First-principles data

When zinc-blende AlP [F-43m] (at 0.5 GPa) is calculated with DFT (PBEsol), the mean lattice thermal conductivity at 300 K is 86.97 W/(m K) and the mean lattice thermal conductivity at 300 K with a single isotope of each element is 86.97 W/(m K). Measurements on AlP (F-43m) at ambient pressure find a thermal conductivity of 0.9 W/(cm K), or 90 W/(m K) (300 K).
When InP (at 2 GPa) is calculated with DFT (PBEsol), the mean lattice thermal conductivity at 300 K is 61.84 W/(m K) and the mean lattice thermal conductivity at 300 K with a single isotope of each element is 62.56 W/(m K). Experimentally, InP (zincblende, F-43m) at ambient pressure has a thermal conductivity of 70 W/(m K) (300 K).
When delafossite ScCuO2 [R-3m] (+1% biaxial strain in the (10-10) plane) is calculated with DFT (PBEsol) (remark: doubtful), the mean lattice thermal conductivity at 300 K is 19.41 W/(m K), the lattice thermal conductivity along the c axis at 300 K is 26.41 W/(m K) and the mean lattice thermal conductivity at 300 K with a single isotope of each element is 19.75 W/(m K).
When rock-salt PbSe is calculated with DFT (PBEsol), the mean lattice thermal conductivity at 300 K is 1.895 W/(m K) and the mean lattice thermal conductivity at 300 K with a single isotope of each element is 1.905 W/(m K). In experiments on PbSe (Fm-3m), the thermal conductivity is 2 W/(m K) (300 K).
When rock-salt SeSr [Fm3̄m] (-2.4% biaxial strain in the (001) plane) is calculated with PET-OMat-S (machine-learned potential), the mean lattice thermal conductivity at 300 K is 15.18 W/(m K), the lattice thermal conductivity across the c axis at 300 K is 17.31 W/(m K), the lattice thermal conductivity along the c axis at 300 K is 10.92 W/(m K) and the mean lattice thermal conductivity at 300 K with a single isotope of each element is 16.11 W/(m K).
When rock-salt CaSe [Fm3̄m] is calculated with PET-MAD-S 1.6 (machine-learned potential), the mean lattice thermal conductivity at 300 K is 14.74 W/(m K) and the mean lattice thermal conductivity at 300 K with a single isotope of each element is 15.95 W/(m K).
When zinc-blende BP [F4̄3m] is calculated with DFT (PBEsol), the mean lattice thermal conductivity at 300 K is 515.7 W/(m K) and the mean lattice thermal conductivity at 300 K with a single isotope of each element is 577.1 W/(m K). As measured, it has a thermal conductivity of 4.6 W/(cm K), or 460 W/(m K) (zincblende).
We ran DFT (PBEsol) on sphalerite (SZn) and found that its mean lattice thermal conductivity at 300 K is 40.44 W/(m K) and its mean lattice thermal conductivity at 300 K with a single isotope of each element is 46.91 W/(m K). Experimentally, it has a thermal conductivity of 27 W/(m K) (m-SZn grade).
We ran PET-MAD-S 1.6 (machine-learned potential) on epsilon-FeSi [P213] and found that its mean lattice thermal conductivity at 300 K is 17.10 W/(m K) and its mean lattice thermal conductivity at 300 K with a single isotope of each element is 17.38 W/(m K). In the lab, it shows a thermal conductivity of 10.1 W/(m K) (293 K).
When tetragonal Al₂As₂InP [I4̄m2] (-0.75% biaxial strain in the (001) plane) is calculated with PET-OMat-S (machine-learned potential), the mean lattice thermal conductivity at 300 K is 17.19 W/(m K), the lattice thermal conductivity across the c axis at 300 K is 19.95 W/(m K) and the mean lattice thermal conductivity at 300 K with a single isotope of each element is 17.22 W/(m K).
We ran PET-MAD-S 1.6 (machine-learned potential) on rhombohedral KO₂Tl [R3̄m] and found that its mean lattice thermal conductivity at 300 K is 4.664 W/(m K), its lattice thermal conductivity across the c axis at 300 K is 5.349 W/(m K), its lattice thermal conductivity along the c axis at 300 K is 3.293 W/(m K) and its mean lattice thermal conductivity at 300 K with a single isotope of each element is 4.679 W/(m K).
When delafossite AgInO₂ is calculated with PET-MAD-S 1.6 (machine-learned potential), the mean lattice thermal conductivity at 300 K is 14.34 W/(m K), the lattice thermal conductivity across the c axis at 300 K is 13.39 W/(m K), the lattice thermal conductivity along the c axis at 300 K is 16.22 W/(m K) and the mean lattice thermal conductivity at 300 K with a single isotope of each element is 14.39 W/(m K).